Simulation summary

- calcium ruthenium oxide CaRu2O5 in Pnma: DFT-r2SCAN energy of formation -1.69 eV/atom
- Y-Rh-Pd compound Y3RhPd2 in P4/mmm: DFT-r2SCAN (remark: metallic, and in good metals electrons carry most of the heat) bulk over shear modulus 3.28, longitudinal sound speed 4.32 km/s, transverse sound speed 2.01 km/s, mean sound speed 2.27 km/s, Debye temperature 245 K, minimum lattice thermal conductivity 0.61 W/(m K)
- Ta-Mo-Ga compound Ta2MoGa in P4/mmm, (110)-oriented surface, 4.7-Å-thick slab: rMS-RPBEl (remark: doubtful: it includes the strain energy of another functional's geometry) surface energy 2.00 J/m2
- MgCdSSe in R3m: DFT-HSE06 lattice constant a 4.181 Å, lattice constant c 40.94 Å, density 3.983 g/cm³, mean distance to the nearest neighbour 2.529 Å, shortest distance from Mg to its first shell of neighbours 2.448 Å, longest distance from Mg to its first shell of neighbours 2.575 Å
- NiC4N2H8O4 in C2/m: r2SCAN+rVV10 volume 8.2 Å³/atom; vs experiment: volume = 8.53 Å³/atom (293 K, diffraction)
- Br12MoS2 in C2/m: r2SCAN+U+rVV10 net moment 0.00 μB/atom
- Ni-Sn compound Ni2Sn5 in C2/c: DFT-r2SCAN width of hyperbolic range 0.00 eV, mean interband ε2 from 800 to 2500 nm 63
- Ta-W-Cu compound Ta2WCu, (110)-oriented film, roughly 9 Å in thickness, outermost Cu sites occupied by Ag: DFT-PBEsol mean distance to the nearest neighbour 2.676 Å, height between the outermost atoms 7.557 Å, distance from a replaced site to the nearest atom of the rest of the film 2.807 Å
- barium yttrium silver telluride BaYAgTe3 in P2_1/m: r2SCAN+rVV10 shifted to the HSE06 gap calculated onset above band gap 0.62 eV, onset of direct absorption at 10 per μm 2.82 eV, direct absorption at 589 nm 1.3 per μm, efficiency of an ideal solar cell 0.5 μm thick by direct absorption 16.6 %
- AsSb3Te3 in R-3m: r2SCAN+rVV10 energy of formation -0.07 eV/atom
- barium aluminum nitride Ba3Al2N4 in C2/c, temp. 300 K: DFT-r2SCAN frequency below which heat is carried in 100 nm grains (50%) 84 cm-1, frequency below which heat is carried in 100 nm grains (90%) 410 cm-1
- monoclinic O2Zr in P2_1/c, Ge-Sr pair (Ge_Zr–Sr_Zr): DFT-HSE06 metastable transition level above valence band (-1/-2) 1.44 eV, metastable transition level below conduction band (-1/-2) 3.77 eV, metastable transition level above valence band (-2/-3) 4.59 eV, metastable transition level below conduction band (-2/-3) 0.62 eV, metastable transition level above valence band (-3/-4) 3.88 eV, metastable transition level below conduction band (-3/-4) 1.33 eV